Calculated properties

[PBEsol] RuIrAgCu (space group P3m1, trigonal): lowest optical-branch frequency at the BZ center (negative for an imaginary mode) = 59.04 cm-1, phonon-limited basal-plane resistivity at 300 K = 11.99 μΩ cm, phonon contribution to the c-axis resistivity at 300 K = 16.82 μΩ cm, electron-phonon interaction constant lambda = 0.399, electronic mean free path ℓ at 300 K = 6.686 nm
[PBE+D3] NaI (space group Fm-3m, cubic), -3% uniaxial strain along [111]: lowest optical-branch frequency at the BZ center (negative for an imaginary mode) = 125.2 cm-1
[PBEsol] B2NP (space group P3m1, trigonal): lowest optical-branch frequency at the BZ center (negative for an imaginary mode) = 265.6 cm-1, average lattice thermal conductivity at 300 K = 53.09 W m-1 K-1, lattice thermal conductivity κ⊥ (normal to c) at 300 K = 51.08 W m-1 K-1, lattice thermal conductivity parallel to c (300 K) = 57.12 W m-1 K-1, average lattice thermal conductivity of the isotopically pure crystal at 300 K = 55.24 W m-1 K-1
[PBE] hcp Hf (space group P63/mmc): lowest optical-branch frequency at the BZ center (negative for an imaginary mode) = 80.88 cm-1
[PBEsol] CaZn2P2 (space group P-3m1, trigonal), at 5 GPa: lowest optical-branch frequency at the BZ center (negative for an imaginary mode) = 95.75 cm-1, average lattice thermal conductivity at 300 K = 9.684 W m-1 K-1, lattice thermal conductivity κ⊥ (normal to c) at 300 K = 10.87 W m-1 K-1, lattice thermal conductivity parallel to c (300 K) = 7.317 W m-1 K-1, average lattice thermal conductivity of the isotopically pure crystal at 300 K = 10.07 W m-1 K-1 [experimental value: CaZn2P2 (P-3m1) at ambient pressure: thermal conductivity = 3.3 W/(m K) (295 K, experimental lattice thermal conductivity)]
[PET-OMat-S (machine-learned potential)] HfTiN2 (space group P4/mmm, tetragonal), -1.6% uniaxial strain along [110]: lowest optical-branch frequency at the BZ center (negative for an imaginary mode) = 188.4 cm-1
[r²SCAN] antiperovskite Sc3InB (space group Pm-3m, cubic): lowest optical-branch frequency at the BZ center (negative for an imaginary mode) = 119.4 cm-1, electron-phonon interaction constant lambda = 0.644, electronic mean free path ℓ at 300 K = 2.819 nm
[r²SCAN] rock-salt ScN (space group Fm-3m, cubic), +2.25% biaxial strain in the (001) plane: lowest optical-branch frequency at the BZ center (negative for an imaginary mode) = 226.1 cm-1
[PET-OMAD-S (machine-learned potential)] Ru2Ir2Cu3Al7 (space group P4mm, tetragonal): lowest optical-branch frequency at the BZ center (negative for an imaginary mode) = 51.30 cm-1
[PET-MAD-S 1.6+D3(BJ) (machine-learned potential)] MgHgS2 (space group P-4m2, tetragonal): lowest optical-branch frequency at the BZ center (negative for an imaginary mode) = 53.07 cm-1
[PBEsol] Cs2LiIrC6N6 (space group Fm-3m, cubic): lowest optical-branch frequency at the BZ center (negative for an imaginary mode) = -57.01 cm-1, average ε∞ = 2.735, static refractive index n(0) averaged over directions = 1.654, optical anisotropy Δn (ne − no) = 0.000
[PBEsol] InBN2 (space group R3m, rhombohedral): lowest optical-branch frequency at the BZ center (negative for an imaginary mode) = 159.1 cm-1